First-principles data

Within DFT (r2SCAN), monoclinic CuAuO$_{2}$ (C2/m, #12) is found to have a ρλ along the worst axis of 89.8 ×10⁻¹⁶ Ω m² and a spin polarization of the current of -9 %.
Within r2SCAN+rVV10 with HSE06 band edges, a Sb antisite on the Cd site in tetragonal KCdSb (P4/nmm, #129) (in the growth that favours it most) (remark: further charges may be stable) is found to have a defect formation energy at the valence band maximum (q = +1) of 0.91 eV and a defect formation energy at the valence band maximum (q = 0) of 1.27 eV.
Within DFT (r2SCAN), Rh in dilute solid solution in tetragonal monostrontium ruthenate (I4/mcm, #140) (remark: it replaces Ru; with a chemical potential of -1.12 eV for the replaced atom) is found to have an E$_{sol}$ relative to the pure solute element of -0.33 eV.
triclinic KScIn$_{2}$I$_{5}$Cl (P1, #1) was studied in hybrid DFT (HSE06), where its lowest zone-center optical phonon frequency (negative if imaginary) equals 25.57 cm⁻¹.
Measurements on Ti3Cu4 (I4/mmm) find a formation enthalpy of -68 kJ/mol (calorimetry). tetragonal Ti$_{3}$Cu$_{4}$ (I4/mmm, #139) was studied in DFT (PBEsol), where its formation energy equals -0.15 eV atom⁻¹.
monoclinic KCrHfS$_{4}$ (P2/m, #10) was studied in DFT (r2SCAN), where its formation energy relative to the convex hull equals 0.0 meV per atom, its cohesive energy equals 4.77 eV atom⁻¹, its volumetric mass density equals 3.87 g/cm^3 and its ΔH$_{f}$ (incl. SOC) equals -1.552 eV atom⁻¹.
Within DFT (r2SCAN), monoclinic CaPt$_{6}$B$_{3}$ (Cm, #8) is found to have an electronic DOS at the Fermi energy of 0.29 per eV per atom.
monoclinic Ba$_{4}$SbI$_{3}$ (P2/c, #13) was studied in r2SCAN+rVV10, where its plasma frequency ω$_{p}$ equals 3.09 eV, its rms band velocity at the Fermi level equals 5.77 ×10⁵ m/s, its ρλ equals 31.2 ×10⁻¹⁶ Ω m², its minimum unscreened plasma frequency equals 2.88 eV, its largest principal plasma frequency equals 3.25 eV and its electrical resistivity times electron mean free path (ρ·λ) for transport along the best axis equals 28.5 ×10⁻¹⁶ Ω m².
Within DFT (r2SCAN), orthorhombic Gd$_{2}$YCuAl$_{3}$Si$_{2}$ (Amm2, #38) is found to have an average Bader charge of Gd of 1.36 e, an average Bader charge of Y of 1.56 e, an average Bader charge of Cu of -1.64 e, an average Bader charge of Al of 0.56 e and an average Bader charge of Si of -2.16 e.
Within r2SCAN+rVV10 with HSE06 band edges, a Cl-on-O substitution in orthorhombic C$_{19}$H$_{20}$O (Cmc2$_{1}$, #36) is found to have a ZPL position for electron capture by a center of charge +1 of 3.69 eV, a lattice relaxation energy for electron capture by the +1 charge state of 0.42 eV, an average phonon energy for electron capture in charge state +1 of 69 meV, a free-to-bound emission peak (radiative electron capture, initial q = +1) of 3.27 eV and a luminescence band width at 300 K for capture of an electron by the defect with charge +1 of 0.43 eV.
Within hybrid DFT (HSE06), cubic Sm$_{3}$Au$_{3}$Bi$_{4}$ (I$\bar{4}$3d, #220) (remark: 4f levels left out) is found to have a theoretical bandgap of 0.77 eV.
La3Mg3Pd2In (P-62m) was studied in DFT (r2SCAN) (remark: metallic, and in good metals electrons carry most of the heat), where its ratio of bulk modulus to shear modulus equals 2.37, its longitudinal speed of sound equals 3.86 km s⁻¹, its shear sound velocity equals 2.01 km s⁻¹, its v$_{m}$ equals 2.25 km s⁻¹, its characteristic Debye temperature Θ equals 228 K and its glass limit of κ$_{lat}$ equals 0.51 W/mK.
Within DFT (r2SCAN), Ba2Mg15Ag2 (R-3m) is found to have a ħω_p (intraband, unscreened) of 3.64 eV, an unscreened plasma energy (minimum over polarisation directions) of 3.10 eV, a lowest plasmon frequency of 9.55 eV, a plasmonic FOM (−Re ε/Im ε) at 633 nm of 1.1, a solar absorptance of an opaque sample of 24 % and a daylight transmittance of a 10 nm film of 27 %.
Within DFT (PBEsol), NiPtH₆ (R3̄) is found to have a lowest zone-center optical phonon frequency (negative if imaginary) of 114.7 cm⁻¹.
Ca2LaSi4 (Immm) was studied in DFT (r2SCAN), where its absorption cross section per unit volume of a small sphere in water from 400 to 700 nm equals 14 μm²/μm³ and its absorption cross section per unit volume of a small sphere in water from 700 to 1350 nm equals 9.1 μm²/μm³.
Within TM, TiPo (P63/mmc) (remark: doubtful: it includes the strain energy of another functional's geometry) is found to have a formation energy of -0.24 eV atom⁻¹.
melt-quenched amorphous Hf$_{0.93}$Al$_{0.07}$O$_{1.174}$N$_{0.527}$ was studied in r2SCAN+rVV10 (remark: a learned potential made the glass), where its average Born effective charge of Al equals 3.00 e, its average Born effective charge of Hf equals 4.90 e, its average Born effective charge of N equals -3.22 e and its average Born effective charge of O equals -2.62 e.
Within DFT (r2SCAN), monoclinic SrHfV$_{2}$O$_{8}$ (C2/m, #12) is found to have a ratio of bulk modulus to shear modulus of 1.77, a longitudinal speed of sound of 4.76 km s⁻¹, a shear sound velocity of 2.71 km s⁻¹, a v$_{m}$ of 3.01 km s⁻¹, a characteristic Debye temperature Θ of 361 K and a glass limit of κ$_{lat}$ of 0.92 W/mK.
Within DFT (r2SCAN), orthorhombic LaMg$_{4}$Ni$_{2}$ (Cmmm, #65) is found to have an atomic volume of 20.4 A^3/atom.
tetragonal YCu$_{8}$Al$_{4}$ (I4/mmm, #139) was studied in DFT (r2SCAN), where its real part of the dielectric constant at a wavelength of 633 nm equals -9.9 and its imaginary dielectric function ε$_{2}$(633 nm) equals 14.
Within r2SCAN+rVV10, monoclinic C$_{16}$H$_{12}$N$_{2}$O$_{5}$Zn (P2$_{1}$, #4) is found to have a ratio of bulk modulus to shear modulus of 2.67, a longitudinal speed of sound of 3.45 km s⁻¹, a shear sound velocity of 1.72 km s⁻¹, a v$_{m}$ of 1.93 km s⁻¹, a characteristic Debye temperature Θ of 270 K and a glass limit of κ$_{lat}$ of 0.84 W/mK.
monoclinic Na$_{2}$PdH$_{2}$F$_{8}$ (C2/m, #12) was studied in r2SCAN shifted to the HSE06 gap, where its static index of refraction (electronic only) equals 1.57, its ion-clamped dielectric constant equals 2.46, its real part of the complex refractive index at 589 nm equals 1.59, its long-wavelength refractive-index anisotropy equals 0.016, its Δn(589 nm) equals 0.017 and its V$_{d}$ equals 32.
monoclinic MgNiAu$_{2}$O$_{6}$ (C2/c, #15) was studied in hybrid DFT (HSE06), where its theoretical bandgap equals 0.00 eV.
triclinic C$_{8}$H$_{14}$O$_{4}$ (P1, #1) was studied in r2SCAN+rVV10, where its shear modulus equals 5.0 GPa, its E equals 13.4 GPa, its Poisson's ratio σ equals 0.35, its volumetric mass density equals 1.40 g/cm^3, its bulk modulus B equals 11.7 GPa and its universal anisotropy index A^U equals 4.7.